1. Cs2TlAsCl6 (Fm-3m): r²SCAN density 3.79 g cm⁻³, E$_{hull}$ (compound itself excluded from the hull) 20 meV per atom, cohesive energy E$_c$ 2.92 eV per atom
2. BaAlSi (P-6m2), on the lattice of BaAlGe: GGA-PBEsol θ$_D$ from elastic constants 336.7 K
3. trigonal K$_2$LiCoCl$_6$ (potassium lithium cobalt chloride) (P$\bar{3}$m1, no. 164): r²SCAN+rVV10 heat of formation -1.74 eV per atom
4. orthorhombic RuW$_2$MoC$_4$ (ruthenium tungsten molybdenum carbide) (Pmm2, no. 25): r²SCAN (remark: without LO-TO splitting) highest Γ-point phonon frequency 734 cm-1
5. BaMnTe2 (P4/nmm): r²SCAN+rVV10 largest local moment 4.14 μ_B, μ_0M_s 0.00 T, energy of the lowest non-ferromagnetic order relative to the ferromagnetic state -109 meV per magnetic atom
6. monoclinic TiSi$_2$O$_6$ (C2, no. 5), (100) plane strained biaxially by +1%: GGA-PBEsol ε(0) 5.5
7. Cu4CdSeI4 (I-4m2): derived from a calculation of effective masses (r²SCAN on HSE06+D3's structure, without spin-orbit coupling) ⟨m$_h$*⟩ parallel to the layers (r²SCAN) 0.63 mₑ
8. tetragonal ordered Mg$_{0.5}$Zn$_{0.5}$O (P4/mmm, no. 123), (110) plane strained biaxially by +1.6%: HSE calculated lowest direct band-gap energy E$_{dir}$ 4.440 eV [lab value: Mg0.5Zn0.5O (alloy, P63mc): band gap 4.5 eV (film)]